DFT results

[r2SCAN+rVV10 with HSE06 band edges] tungstenite (tungsten(IV) sulfide) (P63/mmc, no. 194), W-site Ge, under the most favorable growth conditions for the defect: E_f(q = +2, EF = E_VBM) = 4.61 eV, E_f(q = +1, EF = E_VBM) = 4.00 eV, E_f(q = 0, EF = E_VBM) = 3.86 eV, E_f(q = -1, EF = E_VBM) = 4.20 eV, E_f(q = -2, EF = E_VBM) = 5.12 eV
[HSE06] SrCaPb2O6 (Pmc21): electron effective mass = 0.42 m0
[r2SCAN with spin–orbit coupling] francium rubidium gadolinium fluoride Fr2RbGdF6 (Fm-3m, no. 225): spin magnetization = 0.35 T
[r2SCAN+SOC] Heusler Co2MnGa (Fm-3m): net magnetic moment μ = 1.1 Bohr magnetons per atom [measured: saturation moment per atom = 1.012 μB (L21 full Heusler (Cu2MnAl type), magnetometry)]
[r2SCAN with HSE06 band edges] MgMoO4·H2O (P-1, no. 2), Mo-on-Mg antisite defect: PL band width W(300 K) for electron capture by the +2 state = 0.66 eV
[r2SCAN+rVV10] sodium praseodymium thulium selenide Na3Pr2TmSe6 (C2/m, no. 12): electron effective mass along a = 0.46 m0, electron effective mass along the b axis = 0.46 m0, effective mass of electrons along the ab-plane normal = 0.64 m0
[PBE0] zinc-blende GaAs (F-43m): ε∞ = 10.7 [measured: electronic permittivity = 10.9 (cubic)]
[r2SCAN+U] nickel(II) antimonate (P42/mnm, no. 136): mean onsite force constant of the nickel atoms = 216 N/m, mean onsite force constant of the antimony atoms = 566 N/m, mean onsite force constant of the oxygen atoms = 255 N/m
[r2SCAN] calcium gallium antimonide Ca4GaSb (Pnma, no. 62): volume = 31 Å3/atom
[HSE06 with spin–orbit coupling] copper niobium oxide Cu2Nb8O21 (C2/m, no. 12), p-type carriers (remark: The holes are so heavy that they may hop rather than move in bands, which the calculation assumes): highest power factor normalised by the relaxation time at room temperature = 9.3 ×10¹⁰ W/(m K² s), highest power factor normalised by the relaxation time at 600 K = 8.4 ×10¹⁰ W/(m K² s), highest power factor normalised by the relaxation time at 900 K = 6.8 ×10¹⁰ W/(m K² s)
[r2SCAN] LaRh2Zn9 intermetallic (I41/amd, no. 141): width of the hyperbolic region = 0.00 eV, mean imaginary dielectric constant ε₂ due to interband transitions at wavelengths of 800 to 2500 nm = 51
[N12] V5Si (Cmmm), at 5 GPa: D(E) averaged from about 0.2 eV below to about 0.2 eV above EF = 0.982 states/eV per atom
[r2SCAN] CaCeY2N4 (P2/m): mean atoms-in-molecules (AIM) charge on Ca = 1.45 e, mean atoms-in-molecules (AIM) charge on Ce = 1.96 e, mean atoms-in-molecules (AIM) charge on Y = 1.98 e, mean atoms-in-molecules (AIM) charge on N = -1.84 e
[r2SCAN+U] Rb3Zn2NiF9 (P-3m1): density-of-states mass of conduction electrons = 12 m0, electron effective density of states (Nc) at room temperature = 1e+21 cm^-3, E(next same-spin CB) − E(lowest CB) = 0.02 eV, mh* = 1.3 m0, valence-band density-of-states effective mass = 2.7 m0, valence band effective density of states Nv at room temperature = 1.1e+20 cm^-3
[HSE06 with spin-orbit coupling] wurtzite-stannite CZSiS, r²SCAN-relaxed geometry: computed smallest direct gap = 2.67 eV [measured: smallest direct gap = 3.32 eV (wurtz-stannite, 300 K)]
[r2SCAN] SnGe4C (I-4m2, no. 119), at 3 GPa: volume = 20 Å3/atom
[r2SCAN] Mo2Rh5Pt intermetallic (Amm2, no. 38): formation energy per atom = -0.3 eV/atom
[r2SCAN] AgVS2 (P63/mmc) (remark: With all its spins parallel, the crystal lies 24 meV per spin above this order in r2SCAN, which is far less than in the model. So its spins don't follow the model, and none of these values can be relied on): Néel temperature = 134 K, mean-field transition temperature TMF = 369 K, Curie–Weiss temperature = -1180 K, magnon bandwidth = 502 meV, maximum spin-wave velocity = 210 km s⁻¹, spin-wave velocity along the slowest direction = 100 km s⁻¹
[r2SCAN] Sr3CuGe3 (C2/m): Drude plasma frequency = 2.18 eV, square root of the mean-square Fermi velocity = 3.86 ×10⁵ m/s, figure of merit ρ0λ = 43.9 ×10⁻¹⁶ Ω m², ωp,min = 1.05 eV, ωp,max = 3.17 eV, figure of merit ρλ along the optimal transport axis = 24.1 ×10⁻¹⁶ Ω m²
[r2SCAN] ZrPt4Zn3 intermetallic (Pmma, no. 51): absorptive part of the interband relative permittivity at 0.5 eV = 30, absorptive part of the interband relative permittivity at 0.75 eV = 34, absorptive part of the interband relative permittivity at 1 eV = 38, absorptive part of the interband relative permittivity at 1.25 eV = 46, absorptive part of the interband relative permittivity at 1.5 eV = 33, absorptive part of the interband relative permittivity at 2 eV = 19
[BEEF-vdW] strontium carbonate (R3m, no. 160), +2% strain along the [1-100] axis, no transverse cell relaxation (remark: without LO-TO splitting): top zone-centre optical mode = 1389 1/cm [measured: unstrained SrCO3 (Pnma): highest zone-centre phonon = 1546 cm⁻¹ (298 K, Raman spectroscopy)]
[r2SCAN+rVV10] SrF2 (110) (Fm-3m)/Ti (10-11) (P63/mmc) (remark: an idealized interface; this method failed its lab check): clamped-ion inverse interface capacitance = -1.2 m²/F, EOT increase with ions held fixed = -0.4 Å
[r2SCAN] fcc nickel, Zn–vacancy pair moving on the Ni sublattice: migration barrier for 3D percolation = 1.28 eV, highest saddle-point energy for solute jumps = 0.75 eV, diffusion activation energy = 2.72 eV, E_f^vac = 1.52 eV, solute-vacancy binding energy (positive = attractive) = 0.08 eV
[r2SCAN+rVV10] RbPdInCl6 (P312): net magnetic moment μ = 0.0 Bohr magnetons per atom